Calculated properties

| crystal | space group | case | expt. | method | independent-particle refractive index n(λ → ∞) from the HSE06 band structure | static-limit birefringence Δn(0) at the HSE06 independent-particle level |
|---|---|---|---|---|---|---|
| Na2AuP | Cmcm | wavelength: 589 | - | HSE06 with independent particles, at long wavelengths | 3.08 | 1.099 |
| rutile manganese difluoride | P4₂/mnm | wavelength: 193 | refractive index 1.476 (rutile, single crystal), size of the birefringence 0.029 (at 632 nm) | HSE06 with independent particles, at long wavelengths | 1.48 | 0.020 |